Simulation summary

Crystal	Space group	System	Theory	Remark	Highest zone-center phonon frequency [cm-1]	measured
ordered In0.75Al0.25As0.25P0.75	Pmm2	-	MACE-MPA-0 (machine-learned potential)	without LO-TO splitting	388	-
MoNbGe2	Imm2	-	DFT-PBEsol	without LO-TO splitting	294	-
ordered Cd0.2Hg0.8Te	I-4	-	DFT (LDA)	without LO-TO splitting	168	Cd0.2Hg0.8Te (alloy, F-43m): highest zone-centre phonon = 151.5 cm⁻¹ (film, 300 K, far-infrared reflectivity)
SnCsS3	P-1	-	r²SCAN+rVV10	without LO-TO splitting	470	-
Tb7PtI12	R-3	-	r²SCAN+rVV10	has imaginary modes; without LO-TO splitting	173	-
Sr3ZnIn	Cmcm	-	DFT-PBEsol	without LO-TO splitting	126	-
ordered MgSn0.5Si0.5N2	I-42m	-	PET-OMAD-S (machine-learned potential)	without LO-TO splitting	769	-
Sr2AuP	Fm-3m	-	PBEsol+D3	without LO-TO splitting	165	-
C2H2Cl4	P21/c	at 1.5 GPa	SevenNet-l3i5+D3(BJ) (machine-learned potential)	without LO-TO splitting	3136	-
Zn4AgZr	F-43m	-	DFT (r2SCAN)	without LO-TO splitting	281	-
Sr3MoS6	C2/m	-	SevenNet-0 (machine-learned potential)	doubtful: it relaxed to a cell whose proportions differ from the given one's by over 8%; without LO-TO splitting	383	-
ordered Ga0.5Al0.5P	P3m1	-	DFT (r2SCAN)	without LO-TO splitting	442	-
YRb3Cl6	R-3	on the lattice of Rb3YBr6	DFT (r2SCAN)	without LO-TO splitting	240	-
In2CuAgTe4	I-4	at 3 GPa	hybrid DFT (HSE06)	without LO-TO splitting	188	-
Pt4TiHf2Sb4	I-42m	-	DFT (r2SCAN)	without LO-TO splitting	256	-
SnAu4Ba	F-43m	-	PET-OMat-S (machine-learned potential)	without LO-TO splitting	146	-
ordered TlI0.5Cl0.5	Amm2	+0.5% biaxial strain in the (001) plane	DFT (LDA)	without LO-TO splitting	117	-
ScNiZnO4	C2/c	-	r²SCAN+U	without LO-TO splitting	658	-
ordered In0.5Ga0.5Te	I4/mcm	-0.5% uniaxial strain along [100]	DFT (r2SCAN)	doubtful: differences from other cells or methods may come from unequal k-meshes, smearings or other settings; without LO-TO splitting	229	-
ordered Mg0.4Cd0.6S0.2Se0.8	R3m	-1.5% biaxial strain in the (0001) plane	DFT (r2SCAN)	without LO-TO splitting	336	-
Al5FePdSr	Imm2	-	PET-OMat-S (machine-learned potential)	without LO-TO splitting	422	-
Ni3Al (trinickel aluminide)	Fm-3m	-	EAM (force field)	without LO-TO splitting	308	-
Ba5Ta2O11	C2/c	-	DFT (r2SCAN)	has imaginary modes; without LO-TO splitting	856	-
Sb6MoO12	R-3	-	PBEsol0	without LO-TO splitting	883	-
Hf4PdHg	P4/mmm	-	SevenNet-l3i5 (machine-learned potential)	without LO-TO splitting	152	-
TaTi2FeO8	Cmmm	-	r²SCAN+U	without LO-TO splitting	843	-
K2TiO3	Imm2	-	DFT-PBEsol	without LO-TO splitting	823	-
BiBa3O	Pm-3m	-	r²SCAN+rVV10	without LO-TO splitting	215	-
V3CrMg2O8	R-3	-	r²SCAN+U	without LO-TO splitting	678	-
Bi2O2Te (bismuth oxytelluride)	I4/mmm	-	MACE-MPA-0 (machine-learned potential)	without LO-TO splitting	398	-
ZnMnLa2As2O2	P-4m2	-	DFT (r2SCAN)	without LO-TO splitting	427	-
La2OSeF2	P63/m	-	DFT (r2SCAN)	without LO-TO splitting	495	-